## Ga1 In3 O16 Ta4 (space group C2, monoclinic), keeping the In3GaV4O16 lattice
HSEsol results
computed lowest direct band-gap energy E_dir: 5.768 eV

## ScInAl2N4 (space group P3m1), -1% uniaxial strain along [0001]
DFT-LDA results
computed lowest direct band-gap energy E_dir: 1.799 eV

## Cu4 Ge1 Hg2 S8 Si1 (space group Pm, monoclinic), +1% strain applied along the [100] axis
GGA-PBEsol results
computed lowest direct band-gap energy E_dir: 0.277 eV

## C6H4F4Br2N2 (space group P-1, triclinic)
DD-r2SCANH results
computed lowest direct band-gap energy E_dir: 7.180 eV

## Cu2 Ge1 Hg1 S2 Te2 (space group Fmm2, orthorhombic)
HSE06 hybrid DFT results
remark: doubtful
computed lowest direct band-gap energy E_dir: 0.639 eV

## Ag1 O2 Sc1 (space group P6_3/mmc, hexagonal)
r2SCAN meta-GGA results
computed lowest direct band-gap energy E_dir: 3.102 eV

## Cu1 Nb1 O3 (space group C2/m, monoclinic), (001) in-plane biaxial strain of +2%
r2SCANh results
computed lowest direct band-gap energy E_dir: 1.953 eV
energy relative to the unstrained structure: 3.812 meV/atom
half-trace of the in-plane stress tensor (compression negative): 2.186 GPa
lab value: unstrained Cu1 Nb1 O3 (C2/m): smallest direct gap = 2.09 eV (powder, diffuse reflectance)

## C2 Si1 Zr1 (space group P3m1, trigonal)
DD-RSH-CAM results
computed lowest direct band-gap energy E_dir: 1.389 eV